Mg2BaP2 (P-3m1), Li atom occupying a Mg lattice site, under the most favorable growth conditions for the defect by r2SCAN+rVV10 with HSE06 band edges (remark: further charges may be stable) → formation energy for EF in the middle of the band gap 0.50 eV
Al5Ga (P-3m1) by PBEsol → basal-plane ρe-ph at 300 K 3.913 μΩ cm, c-axis ρe-ph at 300 K 3.491 μΩ cm, electron-phonon coupling constant λ 0.519, electron mean free path at 300 K 15.31 nm
YNaSi2O6 (P21/c) by r2SCAN shifted to the HSE06 gap → RI (long-wavelength limit) 1.61, ion-clamped dielectric constant 2.61, index of refraction n for 589 nm light 1.63, optical anisotropy Δn in the long-wavelength limit 0.025, Δn at 589 nm 0.026, νd 66
barium digermanide (BaGe2) (Pnma) by r2SCAN → stiffness coefficient c44 19.9 GPa, stiffness coefficient c55 22.8 GPa, stiffness coefficient c66 22.4 GPa
Ga2PdCs (R-3m) by r2SCAN+rVV10 → volume per atom 27 A^3/atom
PdRbHCl6 (P-1) by r2SCAN → r2SCAN gap without SOC 1.14 eV
La3Zn3Ga2 (Cmcm) by r2SCAN → volume per atom 24 A^3/atom
Ru4NiTi5 (P4/mmm) by r2SCAN → N(EF) 0.35 per eV per atom
Pr6N3S4Br (Pnma) by r2SCAN → stiffness coefficient c11 108 GPa, stiffness coefficient c12 58.8 GPa, stiffness coefficient c13 42.9 GPa, stiffness coefficient c22 140 GPa, stiffness coefficient c23 51.7 GPa, stiffness coefficient c33 139 GPa
bismuth orthoniobate (BiNbO4) (C2/c) by r2SCAN → net magnetic moment μ 0.0 μB per atom
Ni4ErB (P6/mmm) by r2SCAN → average Bader charge of Er 1.62 e, average Bader charge of Ni -0.32 e, average Bader charge of B -0.32 e
WC-type niobium(III) nitride by HSE06 + spin-orbit coupling → carrier concentration n = p in the undoped material at 300 K 9.1e+19 cm⁻³, carrier concentration n = p in the undoped material at 600 K 1.2e+20 cm⁻³, carrier concentration n = p in the undoped material at 900 K 1.7e+20 cm⁻³
Zr3P (Cmcm), (1 3 0) face by r2SCAN → E_vac − EF 3.8 eV
La4GeSbN (Cmcm) by r2SCAN+rVV10 → La-5d N(EF) per eV per La atom 0.74, La-4f N(EF) per eV per La atom 0.080, Ge-4s N(EF) per eV per Ge atom 0.006, Ge-4p N(EF) per eV per Ge atom 0.18, Sb-5s N(EF) per eV per Sb atom 0.005, Sb-5p N(EF) per eV per Sb atom 0.088
barium metatantalate (BaTa2O6) (P-31m), valence-band holes by r2SCAN + spin-orbit coupling → Seebeck coefficient (1e+18 cm⁻³ doping, 600 K) 647 uV/K, Seebeck coefficient (1e+19 cm⁻³ doping, 600 K) 450 uV/K, Seebeck coefficient (1e+20 cm⁻³ doping, 600 K) 264 uV/K, Seebeck coefficient (1e+21 cm⁻³ doping, 600 K) 142 uV/K
TlHg2Br (Cmcm) by r2SCAN+rVV10 → width of the photon-energy range with hyperbolic dispersion 0.21 eV, interband ε2 averaged over 800–2500 nm 0.43
AlBN2 (R3m) by PBEsol → volume per atom 8 A^3/atom
Cu4Si (I4/m) by G₀W₀@r2SCAN → inelastic lifetime τ of 2 eV electrons in the G0W0 approximation 16.7 fs, electron λ_inel (2 eV, G₀W₀) 14.9 nm, electron λ_inel (5 eV, G₀W₀) 3.5 nm, G0W0 hole lifetime at 2 eV 22.0 fs, hole IMFP at 2 eV (G0W0) 6.2 nm
tricesium arsenide (Cs3As) (P63cm) by r2SCAN → length of lattice vector a 10.892 angstrom, length of lattice vector c 11.290 angstrom; vs experiment: a = 10.783, c = 11.147 Å (single crystal, 293 K, single-crystal X-ray diffraction)
FeSiP3O11 (R-3c) by r2SCAN+U shifted to the HSE06 gap → direct absorption onset at α = 1 μm⁻¹ 4.45 eV, theoretical energy difference ΔE (absorption onset minus band gap) 0.01 eV, direct absorption onset at α = 10 μm⁻¹ 4.49 eV, absorption coefficient at 589 nm from direct transitions 0.00 per μm, η_max of an ideal 0.5 μm thick solar cell (direct transitions only) 0.0 %
ferroelectric LiTaO3 (R3c) by r2SCAN (remark: signs depend on the cell's orientation) → r33 25.1 pm/V, r51 10.8 pm/V, r13 7.39 pm/V, r22 2.24 pm/V
xenotime YPO4 (I41/amd), S on O's site by HSE06 (remark: further charges may be stable) → (4+/2+) CTL above the VBM 0.01 eV, (4+/2+) CTL below the CBM 7.82 eV, (2+/0) CTL above the VBM 1.60 eV, (2+/0) CTL below the CBM 6.22 eV, (0/2-) CTL above the VBM 6.26 eV, (0/2-) CTL below the CBM 1.56 eV
CrRb3O8 (I-42m) by vdW-DF2 → me* 4.44 m_e
TbNaO2 (I41/amd), biaxially strained by -1% in the (001) plane by HISS → net magnetic moment μ 1.5 μB per atom
PtZrSSe3 (Pm), neutral S-on-Pt antisite, 24-atom simulation cell, with respect to the elemental phases by HSE06+D3(BJ) (remark: doubtful: it includes the strain energy of another functional's geometry) → ΔEf 2.6 eV
GaZn3NdBaO7 (P63mc) by r2SCAN → Ba-site Vzz -1.69 ×10²¹ V/m², ηQ(Ba) 0.00, magnitude of CQ(Ba) 9.62 MHz, highest zero-field quadrupole resonance frequency of the Ba nuclei 4.81 MHz, Zn-site Vzz -4.70 ×10²¹ V/m², ηQ(Zn) 0.47
Sr3BaSb2O (I4mm), T/K = 300 by r2SCAN+rVV10 → median speed of heat-carrying phonons along the highest-κ direction 1.7 km/s, median lifetime of phonons carrying heat along the best-conducting direction 10 ps
InV3C (Cmcm) by r2SCAN → plasma energy 1.67 eV, rms band velocity at the Fermi level 2.07 ×10⁵ m/s, ρ0λ product 39.4 ×10⁻¹⁶ Ω m², minimum plasma frequency 1.42 eV, maximum plasma frequency 1.83 eV, ρλ along the most favorable axis 35.0 ×10⁻¹⁶ Ω m²
Ca2SrBaSe4 (P2/m) by r2SCAN and r2SCAN+rVV10 → ion-clamped dielectric constant 4.99, lattice contribution to the static dielectric constant 6.25, refractive index 2.23, birefringence 0.008, reflectance in the transparent region below the gap 0.146, electronic polarizability 32.1 Å³ per formula unit
Ru2MgO6 (P-31m) by r2SCAN → rms vibrational amplitude of magnesium in the c direction at 298 K 0.080 angstrom, 298 K rms displacement ⟨u_⊥c²⟩^(1/2) of magnesium atoms 0.084 angstrom, rms vibrational amplitude of ruthenium in the c direction at 298 K 0.070 angstrom, 298 K rms displacement ⟨u_⊥c²⟩^(1/2) of ruthenium atoms 0.064 angstrom, rms vibrational amplitude of oxygen in the c direction at 298 K 0.082 angstrom, 298 K rms displacement ⟨u_⊥c²⟩^(1/2) of oxygen atoms 0.076 angstrom
Zn7Be5Si6O24 (P1), gap: HSE06, wavelength: 266, thickness: 500 by r2SCAN with independent particles and HSE06's gap → polarization anisotropy of the absorption onset 0.28 eV, optical absorption coefficient α at 266 nm 0.00 per μm, theoretical maximum solar cell efficiency for a film 500 nm thick 0.0 %, high-frequency dielectric constant ε∞ in the independent-particle approximation 2.75, νd 68.7
Ca4IrZn3 (Pmm2) by r2SCAN → nearest-neighbour Ir–Zn distance 2.49 angstrom, NN Zn–Zn separation 2.54 angstrom, nearest-neighbour Ca–Ir distance 2.93 angstrom, nearest-neighbour Ca–Zn distance 3.01 angstrom